Ag2HgSnSe3S in Cm by r²SCAN + spin-orbit coupling (remark: The undoped crystal's own electrons and holes change the coefficient by 10 μV/K or more up to 10¹⁸ per cm³ at 300 K, up to 10¹⁹ at 600 K and up to 10²⁰ at 900 K, and the second set's often at heavier doping and lower temperature too. Those values, of which some even have their sign reversed, hang on the gap, and on giving electrons and holes the same relaxation time. r2SCAN usually makes a gap too narrow. HSE06 gives these bands a gap of 0.57 eV) => intrinsic conductivity normalised by the scattering time τ along the axis of highest σ at room temperature 0.13 ×10¹⁸ per Ω m s, intrinsic conductivity normalised by the scattering time τ along the axis of highest σ at 600 K 1.0 ×10¹⁸ per Ω m s, intrinsic conductivity normalised by the scattering time τ along the axis of highest σ at 900 K 2.5 ×10¹⁸ per Ω m s, intrinsic conductivity per relaxation time σ/τ at room temperature along the second most conductive axis 0.12 ×10¹⁸ per Ω m s, intrinsic conductivity per relaxation time σ/τ at 600 K along the second most conductive axis 0.93 ×10¹⁸ per Ω m s, intrinsic conductivity per relaxation time σ/τ at 900 K along the second most conductive axis 2.3 ×10¹⁸ per Ω m s
melt-quenched amorphous Hf0.57Zr0.23Ta0.15Si0.05O2.08 by r²SCAN+rVV10 (remark: a learned potential made the glass) => density 8.10 g/cm³
Ni4Y2Ge3Si in P-4m2, tetragonal by r²SCAN => elastic constant C11 232 GPa, elastic constant C12 64.5 GPa, elastic constant C13 112 GPa, elastic constant C33 208 GPa, elastic constant C44 73.5 GPa, elastic constant C66 43.0 GPa
TiPdZn intermetallic in P-3m1, trigonal by r²SCAN => absorption cross section per unit volume of a small sphere in water from 400 to 700 nm 20 μm²/μm³, absorption cross section per unit volume of a small sphere in water from 700 to 1350 nm 5.0 μm²/μm³
MgCr2O4 in Fd-3m, (110) surface, ending in half a plane of O over half a plane of Cr, half a plane of O and MgCrO2 by r²SCAN+U => surface energy per unit area 2.3 J m-2
V3MoP6O24 in P1, triclinic by HSE06 => max abs(m) in Mo atomic spheres 1.05 Bohr magnetons, max abs(m) in V atomic spheres 0.81 Bohr magnetons
hexagonal diamond Si in P63/mmc, electrons by PBEsol on HSE06 bands (remark: The power factor isn't converged with the carriers' mesh of wavevectors) => a-axis conductivity mass at room temperature 0.20 m_0, m*_cond (∥ c, 300 K) 1.1 m_0
CuSbF7 in Imma by r²SCAN => F_vib including zero-point energy at 50 K 54 meV per atom, F_vib including zero-point energy at 100 K 50 meV per atom, F_vib including zero-point energy at 200 K 35 meV per atom, F_vib including zero-point energy at 298 K 11 meV per atom, F_vib including zero-point energy at 600 K -99 meV per atom, F_vib including zero-point energy at 1000 K -302 meV per atom
rock-salt SrO by LDA => static dielectric constant 18; vs measured: static permittivity = 13.3 (273 K, at 2 MHz)
Zr2VMn3 intermetallic in R-3m, rhombohedral by r²SCAN => log-log slope of magnetic moment versus volume 1.50, bulk modulus (K) 86.1 GPa
Y3HfPd12 intermetallic in P4/mmm, tetragonal by r²SCAN => computed E_gap 0.0 eV
chalcopyrite AlCuS2 in I-42d, tetragonal by the study of doping limits (r²SCAN, against HSE06's band edges) => Fermi-level limit for hole doping, measured upward from the top of the valence band -0.27 eV, E_CBM − E_pin for n-type doping 1.47 eV, doping limit (lesser of n-type and p-type) -0.27 eV
Zr4FeCo intermetallic in I422, tetragonal by PBEsol => volume 18 Å3/atom
zinc beryllium selenide (Zn3BeSe4) in I-42m, tetragonal, beryllium vacancy defect (v_Be), defect formation energy minimized over growth conditions by r²SCAN with HSE06 band edges => formation energy in the +4 charge state with the Fermi level at the valence band maximum 2.77 eV, formation energy in the +3 charge state with the Fermi level at the valence band maximum 2.09 eV, formation energy in the 0 charge state with the Fermi level at the valence band maximum 2.15 eV, formation energy in the -1 charge state with the Fermi level at the valence band maximum 2.57 eV, formation energy in the -2 charge state with the Fermi level at the valence band maximum 3.58 eV
Ga2AlSb3 in I-4m2, interstitial Sb by r²SCAN+rVV10 with HSE06 band edges => ZPL energy for hole capture by the -1 charge state 0.77 eV, relaxation energy E_rel (hole capture, initial charge -1) 0.11 eV, average phonon energy for hole capture in charge state -1 26 meV, lower bound on the HR factor for hole capture at charge -1 4.1, ΔE_b (classical, nonradiative hole capture, q = -1) 1.02 eV, emission peak energy for radiative hole capture in charge state -1 0.66 eV
LuAgSn intermetallic in P-62m, hexagonal by r²SCAN => bulk resistivity times mean free path along the axis where the product is largest 97.6 ×10⁻¹⁶ Ω m²
Sr3Mg2P4 in C2/m, +2% biaxial strain in the (100) plane by r²SCAN => longest Sr–neighbour distance in the first coordination sphere 3.679 angstrom, perpendicular strain ε_⊥ along the (100) normal -0.875 %
RhPdAgSn in F-43m by r²SCAN => intensity reflection coefficient at 450 nm 44 %, intensity reflection coefficient at 550 nm 48 %, intensity reflection coefficient at 633 nm 53 %, intensity reflection coefficient at 650 nm 53 %
La4O4BrCl3 in P4mm, tetragonal by r²SCAN shifted to the HSE06 gap => n_o(589 nm) 2.02, refractive index n_c at 589 nm 1.99
strontium zirconium oxide (Sr3Zr2O7) in I4/mmm, tetragonal, (100) face by r²SCAN+rVV10 => surface ionisation energy 4.2 eV
NiRu2Al3 in Cmmm by r²SCAN => absorption cross section per unit volume of a small sphere in water from 400 to 700 nm 18 μm²/μm³, absorption cross section per unit volume of a small sphere in water from 700 to 1350 nm 7.4 μm²/μm³
AlGa2AsTe3 in Cm, monoclinic by r²SCAN+rVV10 => elastic constant C44 31.1 GPa, elastic constant C55 26.2 GPa, elastic constant C66 18.0 GPa, elastic constant C15 -3.2 GPa, elastic constant C25 5.5 GPa, elastic constant C35 -10.7 GPa
C4H4Li2O6 in P21/c, monoclinic by r²SCAN+rVV10 shifted to the HSE06 gap => long-wavelength refractive index 1.59, electronic contribution to the dielectric constant 2.52, n(589 nm) 1.60, long-wavelength refractive-index anisotropy 0.199, birefringence at 589 nm 0.210, Abbe no. 61
GaPO4 in I41/a, tetragonal, P = 6 GPa by HISS => computed E_gap 7.3 eV; vs measured: GaPO4 (P3121) at ambient pressure: band gap = 7.1 eV